{"compound": "TiCoIn", "space_group": "Cmcm", "method": "r2SCAN + SOC", "orbital magnetic moment of titanium with spins along the a axis [μB]": -0.002, "m_L(Ti) with spins along the c direction [μB]": 0.003, "m_L(Co) with spins along the c direction [μB]": 0.033}
{"compound": "cubic Laves phase LuIr2", "method": "r2SCAN+D4", "volume [Å³/atom]": 17.2, "observed": "volume = 17.25 Å³/atom (diffraction)"}
{"compound": "LaRuRh2Ga4", "space_group": "R-3m", "method": "r²SCAN", "ħω_p (intraband, unscreened) [eV]": 3.95, "smallest principal Drude plasma energy ħω_p [eV]": 2.01, "lowest-energy plasmon [eV]": 16.05, "total solar absorptance of an opaque surface [%]": 46, "luminous transmittance of a 10 nm thick film [%]": 29, "bandwidth of hyperbolic dispersion [eV]": 0.00}
{"compound": "KMo2SbO8", "space_group": "P-1", "method": "r²SCAN", "hole effective mass along a direction 5° from [101] [m₀]": 0.50, "effective hole mass along a direction 22° from the a axis [m₀]": 4.8, "hole effective mass at 3° from the normal to the ac plane [m₀]": 24}